Simulation summary

formula & space group & system & experimental value & theory & remark & ω_max(Γ) [1/cm] \\
\hline
CdPbO₃ & No. 148 & - & - & LDA & without LO-TO splitting & 544 \\
MgO & No. 156 & - & MgO (rocksalt, Fm-3m): highest zone-centre phonon 396 cm⁻¹ (single crystal, 300 K, infrared spectroscopic ellipsometry) & r2SCAN & without LO-TO splitting & 685 \\
MnHfF6 & R-3 & - & - & PBEsol & without LO-TO splitting & 640 \\
Ru₂Cu₂Zn₃Cd & No. 69 & +2% equibiaxial strain in (001) & - & r2SCAN & without LO-TO splitting & 279 \\